Simulation summary

r2SCAN, harmonic predicts that SnLuSbO₆ (No. 149) has a lowest Γ-point optical phonon frequency (r2SCAN, negative if imaginary) of 124 cm^-1, a frequency of the top phonon branch at Γ at the r2SCAN level, ignoring LO-TO splitting of 684 cm^-1, a minimum r2SCAN phonon frequency at cell-doubling zone-boundary points (negative if imaginary) of 58 cm^-1, a r2SCAN most negative phonon frequency (0 if no imaginary modes) of 0 cm^-1, a highest frequency in the r²SCAN phonon dispersion of 699 cm^-1 and a r²SCAN mean phonon frequency of 374 cm^-1.
r2SCAN, harmonic gives indium orthovanadate (No. 4) a lowest Γ-point optical phonon frequency (r2SCAN, negative if imaginary) of 119 cm^-1, a frequency of the top phonon branch at Γ at the r2SCAN level, ignoring LO-TO splitting of 877 cm^-1, a minimum r2SCAN phonon frequency at cell-doubling zone-boundary points (negative if imaginary) of 84 cm^-1, a r2SCAN most negative phonon frequency (0 if no imaginary modes) of 0 cm^-1, a highest frequency in the r²SCAN phonon dispersion of 955 cm^-1 and a r²SCAN mean phonon frequency of 386 cm^-1. Measurements on InVO4 (Cmcm) find a highest zone-centre phonon of 918 cm⁻¹ (Raman).
r2SCAN, harmonic gives HgMgF₄ (No. 14) a lowest Γ-point optical phonon frequency (r2SCAN, negative if imaginary) of 3 cm^-1, a frequency of the top phonon branch at Γ at the r2SCAN level, ignoring LO-TO splitting of 532 cm^-1, a minimum r2SCAN phonon frequency at cell-doubling zone-boundary points (negative if imaginary) of -14 cm^-1, a r2SCAN most negative phonon frequency (0 if no imaginary modes) of -14 cm^-1 and a highest frequency in the r²SCAN phonon dispersion of 596 cm^-1.
r2SCAN+rVV10, harmonic gives GeSi2C3 (Cmc21) a lowest Γ-point optical phonon frequency (r2SCAN, negative if imaginary) of 201 cm^-1, a frequency of the top phonon branch at Γ at the r2SCAN level, ignoring LO-TO splitting of 850 cm^-1, a minimum r2SCAN phonon frequency at cell-doubling zone-boundary points (negative if imaginary) of 159 cm^-1, a r2SCAN most negative phonon frequency (0 if no imaginary modes) of 0 cm^-1, a highest frequency in the r²SCAN phonon dispersion of 943 cm^-1 and a r²SCAN mean phonon frequency of 560 cm^-1.